Computed values

HSE06 with spin–orbit coupling run on Hg2CdO2(SO4) (P-1), holes finished: Seebeck coefficient at 900 K (doping 1e+18 per cm³) = 718 μV/K, Seebeck coefficient at 900 K (doping 1e+19 per cm³) = 520 μV/K, Seebeck coefficient at 900 K (doping 1e+20 per cm³) = 322 μV/K, Seebeck coefficient at 900 K (doping 1e+21 per cm³) = 131 μV/K
r2SCAN run on orthorhombic CaZn (No. 63) finished: resistivity times mean free path along worst axis = 20.0 ×10⁻¹⁶ Ω m²
r2SCAN run on orthorhombic V5W6Mo (No. 71) finished: states at Fermi level with spin-orbit coupling = 0.57 per eV per atom
r2SCAN run on monoclinic K2HSCl (No. 11), on the lattice of K2HSBr finished: lowest optical phonon at the zone centre (negative if imaginary) = 56.54 cm⁻¹, mean electronic relative permittivity = 2.381, long-wavelength refractive index (mean over directions) = 1.543
r2SCAN run on monoclinic Sc4Sb2AsTe (No. 10) finished: elastic constant (C44) = 60.1 GPa, elastic constant (C55) = 60.3 GPa, elastic constant (C66) = 46.6 GPa, elastic constant (C15) = -17.8 GPa, elastic constant (C25) = 17.2 GPa, elastic constant (C35) = -0.5 GPa
r2SCAN run on monoclinic ordered CuTe0.5S1.5 (No. 9) finished: elastic constant (C11) = 103 GPa, elastic constant (C12) = 42.3 GPa, elastic constant (C13) = 26.7 GPa, elastic constant (C22) = 103 GPa, elastic constant (C23) = 33.1 GPa, elastic constant (C33) = 90.8 GPa
HSE12s run on rhombohedral HfNiSi (No. 166), (10-11) face, 10.5 Å film (remark: doubtful: it includes the strain energy of another functional's geometry) finished: surface energy = 2.09 J/m2
r2SCAN+U run on MnMoO4 (C2/c) finished: volume = 14.3 Å³/atom; vs experiment: MnMoO4 (C2/m): volume 14.23 Å³/atom (diffraction)